Computed values

Formula; Symmetry; Functional; Net moment [μB per atom]; experiment
Li₂WO₄·H₂O; #4; DFT-r2SCAN; 0.0; -
MgCdS2; F-43m; DFT-r2SCAN; 0.0; -
K₃Cu₃Sb₂; #166; DFT-r2SCAN; 0.0; -
LaCrSb3; Pbcm; r2SCAN+rVV10; 0.0; net moment 0.322 μB/atom (roughly, in 5 T along the easy axis, at 2 K, by SQUID magnetometry, on a single crystal)
AlSbI₅; #5; r2SCAN+rVV10; 0.0; -
ordered Ni₂Al₂Sn₀.₅Ge₀.₅; #156; DFT-PBE; 0.0; -
BaZn4Al4; F-43m; DFT-r2SCAN; 0.0; -
Hg₂WO₄; #15; r2SCAN+D4; 0.0; -
Si2AsH7; Cmc21; r2SCAN+D4; 0.0; -
NaMgAs; #129; DFT-r2SCAN; 0.0; -
Li₄Ca₃Si₂N₆; #12; DFT-r2SCAN; 0.0; -
Rb3Mn2OsH9; R-3m; r2SCAN+rVV10; 0.0; -